Computed values

crystal; space group; system; observed; theory; remark; result
Nb₆C₃P₂SI; R3m; -; -; r2SCAN+D3; -; volume 15.1 Å³/atom
Pd2HfSb; P4/mmm; 121Sb Mössbauer spectrum; -; r²SCAN; -; "isomer shift at Sb nuclei (InSb standard) -1.54 mm/s; Sb Mössbauer quadrupole coupling constant e²qQ 12.29 mm/s; Vzz(Sb) -28.0 ×10²¹ V/m²; electric field gradient asymmetry η at the antimony nucleus 0.00"
CuAu-ordered Ga2SbAs; P-4m2; O on Sb's site; -; r2SCAN+rVV10 with HSE06 band edges; further charges may be stable; "(+1/−1) defect level above the top of the valence band 0.05 eV; (+1/−1) defect level below the bottom of the conduction band 0.61 eV"
Ga₅N₂P₂As; C2; ordered C2 structure; -; PET-OMat-S+D3(BJ) (machine-learned potential); -; "arithmetic mean of the Voigt and Reuss shear moduli 56.05 GPa; polycrystalline Young's modulus (Hill) 142.0 GPa; frequency of the highest optical mode at Γ in the computed cell 538.0 1/cm; ΔE vs. Imm2 order -1.418 meV atom⁻¹; Poisson's ratio (Voigt–Reuss–Hill average) 0.267; calculated Vickers hardness (empirical relation) 8.464 GPa"
K₂MoCl₄F₂; P1̄; -; -; r2SCAN+U; -; electron effective mass along [010] 2.4 mₑ
As(0001) contact to 1L-MoSSe (S side down); -; -; -; r2SCAN+rVV10; -; "unrelaxed work of adhesion 0.278 J m⁻²; height of the monolayer above the substrate surface 3.32 Å; WF of the contact 4.36 eV; E_vac(with sheet) − E_vac(without sheet) -0.461 eV"
CaSeO₄·2H₂O; C2/c; valence-band holes; -; r2SCAN+SOC; The holes are so heavy that they may hop rather than move in bands, which the calculation assumes; "Seebeck coefficient at 900 K and a carrier concentration of 1e+18 cm⁻³ 876 μV/K; Seebeck coefficient at 900 K and a carrier concentration of 1e+19 cm⁻³ 677 μV/K; Seebeck coefficient at 900 K and a carrier concentration of 1e+20 cm⁻³ 479 μV/K; Seebeck coefficient at 900 K and a carrier concentration of 1e+21 cm⁻³ 282 μV/K"
Hf₂Ru₃Ir₃; Pmmm; -; -; r²SCAN; -; "spectral extent of optical hyperbolicity 0.00 eV; mean imaginary part of the interband dielectric function from 800 to 2500 nm 51"
W₄Mn; I4/m; -; -; r²SCAN; -; "shortest W–W distance 2.67 Å; shortest W–Mn distance 2.72 Å"
K2SrNpTe4; P2/m; -; -; r2SCAN+rVV10; -; "shortest Np–Te distance 3.04 Å; shortest Sr–Te distance 3.28 Å; shortest K–Te distance 3.43 Å"
MgHgSe₂; P4̄m2; +1.2% biaxial strain parallel to (001); -; WC; -; "elastic strain energy 0.895 meV atom⁻¹; ⟨σ∥⟩ (tension positive) 0.455 GPa"
Pb₃P₄O₁₃; P1̄; -; -; BSE on r2SCAN; -; "linear dichroism in O K-edge XAS 2.44 Mb; energy of the first O K-edge peak below the conduction band minimum (BSE) 0.3 eV"
antiperovskite Sr₃NBi; -; P replacing N (PN), site fraction 1/7; undoped Sr3NBi (Pm-3m): band gap 0.89 eV (powder, diffuse reflectance); HISS; -; "calculated widest DOS gap near the Fermi level EF 1.223 eV; calculated electronic gap between occupied and empty levels 1.223 eV"
BaSnCu₂P₂; P3̄m1; -; -; HSE03; -; average DOS within approximately ±0.2 eV of the Fermi level 0.187 states/eV per atom
VWB₂; Amm2; -; -; r²SCAN; metallic, and in good metals electrons carry most of the heat; "B/G 1.40; longitudinal wave velocity 7.61 km/s; shear sound velocity 4.60 km/s; average elastic wave velocity vm 5.09 km/s; Debye temperature (ΘD) 711 K; κL,min 2.1 W/mK"
Ca2CuZn3Al4; P-4m2; -; -; r²SCAN; -; "ε″ (interband, 0.5 eV) 49; ε″ (interband, 0.75 eV) 29; ε″ (interband, 1 eV) 16; ε″ (interband, 1.25 eV) 14; ε″ (interband, 1.5 eV) 14; ε″ (interband, 2 eV) 15"